Simulation summary

Formula	Symmetry	Case	Functional	Result	experimental value
ordered Zr<sub>0.5</sub>Ti<sub>0.5</sub>O<sub>2</sub>	P-3m1	-	PBE+D3(BJ)	volume 12.8 A^3/atom	-
HfTiCP	P4/mmm	-	DFT-r2SCAN	enthalpy of formation -0.80 eV atom⁻¹	-
dipotassium ditelluride	P6<sub>3</sub>/mmc	-	DFT-r2SCAN	calculated band gap 0.98 eV	-
TiCdCs<sub>2</sub>Se<sub>4</sub>	C2/c	-	DFT-r2SCAN	net spin moment 0.00 μ_B/atom	-
Be<sub>12</sub>Ti<sub>4</sub>Zr<sub>5</sub>Te<sub>3</sub>	P-62m	-	DFT-r2SCAN	density ρ 5.17 g/cc; energy relative to competing phases 69 meV per atom; cohesive energy of the solid 4.53 eV atom⁻¹; Fermi-level density of states 0.46 per eV per atom	-
γ′-Co<sub>3</sub>Ta	-	-	MACE-MPA-0 (machine-learned potential)	lowest zone-centre optic mode frequency (negative when imaginary) 140.7 cm-1	-
MoI<sub>2</sub>Cl	Amm2	-	r2SCAN+rVV10	density ρ 4.91 g/cc; energy relative to competing phases 8 meV per atom; cohesive energy of the solid 3.22 eV atom⁻¹	-
WUBaO<sub>7</sub>	Cmcm	-	DFT-r2SCAN	volume 14.2 A^3/atom	-
WScC<sub>2</sub>	P6<sub>3</sub>/mmc	-	DFT-r2SCAN	volume 11.1 A^3/atom	-
CrMn<sub>2</sub>Ge<sub>2</sub>N<sub>5</sub>	P2<sub>1</sub>	-	r2SCAN+rVV10	enthalpy of formation -0.43 eV atom⁻¹	-
γ-magnesium orthogermanate	-	-	rigid-ion Morse (force field)	volume 10.4 A^3/atom	volume 10.01 Å³/atom (diffraction)
titanium mononitride	-	under uniaxial strain of -2.4% in the [110] direction	DFT-PBE	lowest zone-centre optic mode frequency (negative when imaginary) 495.9 cm-1	-
RbF3	R-3m	-	DFT-r2SCAN	density ρ 2.45 g/cc; energy relative to competing phases 43 meV per atom; cohesive energy of the solid 2.36 eV atom⁻¹	-
ZrGeTe<sub>4</sub>	Cmc2<sub>1</sub>	-	HSE06+D3	calculated band gap 0.56 eV	band gap 0.5 eV (photoresponse onset)
Ga<sub>5</sub>Sr<sub>5</sub>Si<sub>3</sub>H<sub>2</sub>	R3m	-	DFT-PBEsol	calculated band gap 0.00 eV	-
Pd<sub>2</sub>FeH<sub>2</sub>	I4/mmm	-	DFT-r2SCAN	net spin moment 0.00 μ_B/atom	-